Calculated properties

We ran r²SCAN on K3O(NO2) (space group I4cm, No. 108) and found that its magnetization M is 0.00 Bohr magnetons per atom.
Experimentally, OsO2 (P42/mnm) at ambient pressure has a volume of 10.75 Å³/atom (diffraction). We ran PET-OMAD-S (machine-learned potential) on rutile-type osmium(IV) oxide (at 15 GPa) and found that its volume per atom is 10.0 Å³/atom.
We ran r2SCAN+rVV10 on KPt2As2 (space group C2/m) and found that its mass per unit volume is 8.51 g/cm³, its formation energy ΔEcp relative to the most competing phases is 91 meV atom⁻¹, its E_coh is 4.32 eV/atom and its density of states at the Fermi energy is 0.33 per eV per atom.
We ran PBEsol on Li2SnSiS4 (space group Cm, No. 8) and found that its volume per atom is 19.8 Å³/atom.
When HfSnSSe3 (space group P3m1, No. 156) (-2% biaxial strain in the (0001) plane) is calculated with PBE+D3(BJ), the strain energy is 8.869 meV atom⁻¹ and the avg. in-plane stress (+ = tension) is -2.917 GPa.
When lanthanum oxysulphate (space group C2/c, No. 15) is calculated with r2SCAN+D4, the frequency of the lowest-lying optical mode is 87 1/cm, the highest zone-centre phonon wavenumber with the longitudinal-optical (LO) correction is 1210 1/cm, the total hyperbolic bandwidth is 491 1/cm and the lowest polar transverse optical phonon frequency ωTO is 87 1/cm.
When LaYOSe2 (space group P21/m, No. 11) is calculated with HSE06, the theoretical band gap Eg is 2.65 eV.
When WC on 2 nm HfO2 and 0.4 nm SiO2, cap plane with 1 Sc, oxygen plane with 3 N is calculated with PBEsol interface line-up with HSE06 oxide band edges, the effective work function φ_eff is 4.56 eV.
We ran DD-r2SCANH with spin-orbit coupling on K2ZnCl2F2 (space group I4/mmm, No. 139) and found that its DD-r2SCANH minimum direct gap minus fundamental gap is 0.00 eV.
We ran LDA on AlB2-type hafnium diboride (space group P6/mmm, No. 191) (+4.5% shear strain between [1-100] and [11-20]) and found that its DOS within ~0.2 eV of EF is 0.095 states/eV per atom, its strain energy is 17.37 meV atom⁻¹ and its stress in shear is 13.01 GPa.
When Al2SeS2 (space group Cc, No. 9) is calculated with r2SCAN+rVV10, the formation energy per atom is -1.15 eV/atom.
We ran r²SCAN on PtAsS (space group P213) and found that its mass per unit volume is 9.35 g/cm³, its formation energy ΔEcp relative to the most competing phases is 72 meV atom⁻¹, its E_coh is 4.28 eV/atom and its density of states at the Fermi energy is 0.54 per eV per atom.
When ScAlN2 (space group P4/mmm, No. 123) (+2.4% uniaxial strain along [110]) is calculated with WC, the theoretical smallest direct gap is 0.609 eV.
We ran r2SCAN+rVV10 on Sr2PbSe3 (space group I4/mmm) and found that its mass per unit volume is 5.73 g/cm³, its formation energy ΔEcp relative to the most competing phases is 4 meV atom⁻¹ and its E_coh is 4.33 eV/atom.
As measured, Cs2ThO3 (cubic) has a density of 6.349 g/cm³ (theoretical (X-ray) density). We ran r2SCAN+rVV10 on caesium thorate (space group Cmc21, No. 36) and found that its mass per unit volume is 6.13 g/cm³, its formation energy ΔEcp relative to the most competing phases is 70 meV atom⁻¹ and its E_coh is 5.41 eV/atom.
We ran PBEsol on ScCu2AlO4 (space group C2/m, No. 12) and found that its static dielectric constant is 12.0.
When MnPd2F6 (space group P2, No. 3) is calculated with r2SCAN+U, the mass per unit volume is 5.24 g/cm³ and the formation energy ΔEcp relative to the most competing phases is 34 meV atom⁻¹.
When WIr2Ag (space group P4/mmm, No. 123) is calculated with PET-MAD-S 1.6 (machine-learned potential), the wavenumber of the lowest-lying optical phonon at the Brillouin zone centre (negative if imaginary) is 93.55 1/cm.
We ran PET-OMat-S (machine-learned potential) on AgCuSn (space group F-43m) and found that its volume per atom is 19.8 Å³/atom.
When half-Heusler TaFeSb (space group F-43m) is calculated with TPSS, the wavenumber of the lowest-lying optical phonon at the Brillouin zone centre (negative if imaginary) is 183.8 1/cm.
As measured, LuAu (Pm-3m) has a volume of 21.35 Å³/atom (diffraction). We ran CHGNet 0.3.0 (machine-learned potential) on B2 LuAu (space group Pm-3m) and found that its volume per atom is 22.1 Å³/atom.
When W2AgPt (space group Pmm2, No. 25) is calculated with PBEsol, the wavenumber of the lowest-lying optical phonon at the Brillouin zone centre (negative if imaginary) is 65.02 1/cm, the electron-phonon coupling parameter is 0.341 and the electron mean free path at 300 K is 7.232 nm.
We ran PBEsol on YLuNi2Sb2 (space group P-4m2) and found that its mass per unit volume is 8.585 g/cm³, its mean nearest-neighbour (NN) spacing is 2.693 angstrom, its average nearest-neighbor distance around Lu (CN = 4) is 2.684 angstrom and its average nearest-neighbor distance around Y (CN = 4) is 2.710 angstrom.
When a 2D form of platinum ditelluride (two layers, parallel, Te over a deeper Te) is calculated with LDA, the DOS within ~0.2 eV of EF is 0.296 states/eV per atom.
When CaTe2 (space group Pa-3, No. 205) is calculated with PBE, the mass per unit volume is 4.47 g/cm³, the formation energy ΔEcp relative to the most competing phases is 84 meV atom⁻¹ and the E_coh is 3.27 eV/atom.
We ran PET-OMAD-S (machine-learned potential) on CdZnO2 (space group P-4m2) and found that its bulk modulus B0 is 122 GPa.
We ran HSE06 on Cs5BiO5 (space group P1, No. 1) and found that its theoretical band gap Eg is 2.82 eV.
In experiments on unstrained GaN (2H, P63mc), the band gap is 3.39 eV (direct). When gallium(III) nitride (+3% biaxial strain in the (0001) plane, other dimensions held) is calculated with HSE06@PBE, the theoretical band gap Eg is 2.40 eV.
We ran PBE on DyAu6In (space group Pmm2, No. 25) (no spin) and found that its volume per atom is 19.5 Å³/atom.
As measured, BN (phase not stated) has a density of 2.27 g/cm³ (theoretical full density, non-cubic form) and a cohesive energy of 1299 kJ/mol (heats of formation). We ran r²SCAN on boron nitride (space group Fmm2, No. 42) and found that its mass per unit volume is 2.19 g/cm³, its formation energy ΔEcp relative to the most competing phases is -1239 meV atom⁻¹ and its E_coh is 6.87 eV/atom.
We ran PBEsol on CdZnSe2 (space group P-4m2) and found that its volume per atom is 25.2 Å³/atom.
When CuV4Te4 (space group I4/m, No. 87) is calculated with PBEsol, the mass per unit volume is 7.15 g/cm³ and the density of states at the Fermi energy is 0.66 per eV per atom.